Calculated properties

formula; symmetry; system; experimental value; theory; remark; result
α-Li₂O(111)/trigonal silica(10-10) stack; -; -; -; r2SCAN+rVV10 with HSE06 band edges; -; "valence offset (film less substrate) 1.85 eV; conduction offset (film less substrate) 0.653 eV"
OsCl4; Cmmm; -; -; r2SCAN+rVV10; elastically unstable; "elastic constant (C44) 14.0 GPa; elastic constant (C55) 10.7 GPa; elastic constant (C66) -4.7 GPa"
CaZn₅; P6/mmm, No. 191; -; -; DFT-r2SCAN; -; "superconducting gap 0.069 meV; London penetration depth 38 nm; coherence length 1900 nm; Sommerfeld coefficient with phonon enhancement 6.2 mJ/(K² mol of formula units); states of both spins at Fermi level 0.31 per eV per atom; plasma energy 6.3 eV"
FrAuCl4; C2/c; -; -; r2SCAN+rVV10; -; "electrons per atom (filled shells, Au 5d) 9.0; band centre from the valence band top (filled shells, Au 5d) -3.56 eV; electrons per atom (filled shells, Cl 3p) 5.4; band centre from the valence band top (filled shells, Cl 3p) -1.51 eV"
Ag₂AuBa₈Ir; P2/m, No. 10; -; -; DFT-r2SCAN; -; "electrons per atom (filled shells, Ba 5p) 6.0; band centre from the Fermi level (filled shells, Ba 5p) -14.48 eV; electrons per atom (filled shells, Ir 5d) 8.9; band centre from the Fermi level (filled shells, Ir 5d) -2.01 eV; electrons per atom (filled shells, Ag 4d) 9.9; band centre from the Fermi level (filled shells, Ag 4d) -5.19 eV"
tellurite (O₂Te); -; Cl at the O position, Wyck. 8c, x/a = 0.21, y/b = 0.08, z/c = 0.67; -; r2SCAN+rVV10 with HSE06 band edges; -; "zero phonon line (hole capture at charge -1) 2.52 eV; relaxation energy (hole capture at charge -1) 0.74 eV; mean phonon energy (hole capture at charge -1) 52 meV; lower bound on the Huang Rhys factor (hole capture at charge -1) 14.2; classical barrier to nonradiative capture (hole capture at charge -1) 1.07 eV; emission peak if radiative (hole capture at charge -1) 1.78 eV"
HgNi; Pm-3m, No. 221; under biaxial strain of -2.25% in the (001) plane; unstrained HgNi (P4/mmm): volume 13.98 Å³/atom (diffraction); DFT-PBEsol; -; volume 14.7 Å³ per atom
C₁₆H₁₇NO; Pc, No. 7; -; -; r2SCAN+rVV10; -; "nearest neighbours (H–N) 1.02 Å; nearest neighbours (C–H) 1.08 Å; nearest neighbours (C–O) 1.23 Å; nearest neighbours (C–C) 1.38 Å"
Ca₂O₅W; C2, No. 5; holes; -; HSE06 with spin–orbit coupling; -; "highest power factor over relaxation time (300 K) 15 ×10¹⁰ W/(m K² s); highest power factor over relaxation time (600 K) 31 ×10¹⁰ W/(m K² s); highest power factor over relaxation time (900 K) 37 ×10¹⁰ W/(m K² s)"
CoMoO₈Pa₂; I-4, No. 82; -; -; r2SCAN+U; -; magnetisation 0.081 T
In₂Se₆Ta₃; P-6m2, No. 187; -; -; r2SCAN+rVV10; -; energy of formation -0.78 eV per atom
ZrCo6Si4; P-6m2; -; -; DFT-r2SCAN; -; energy of formation -0.52 eV per atom
BiO₂; C2/c, No. 15; +2% [001] uniaxial strain; -; DFT-r2SCAN; -; "lowest optical phonon at the zone centre (negative if imaginary) 55.94 cm⁻¹; mean electronic relative permittivity 6.220; long-wavelength refractive index (mean over directions) 2.494"
GeSb₂Se₄; R-3m, No. 166; holes; -; HSE06 with spin–orbit coupling; -; "highest power factor over relaxation time (300 K) 17 ×10¹⁰ W/(m K² s); highest power factor over relaxation time (600 K) 45 ×10¹⁰ W/(m K² s)"
AuO₆V₂; P-1, No. 2; -; -; DFT-HSE06; -; theoretical band gap 1.59 eV
Br₈H₂NpRb; P-1, No. 2; -; -; r2SCAN+rVV10 shifted to the HSE06 gap; -; "refractive index at 589 nm (at 45° from a) 2.00; refractive index at 589 nm (at 26° from c) 2.08; refractive index at 589 nm (at 35° from b) 2.17"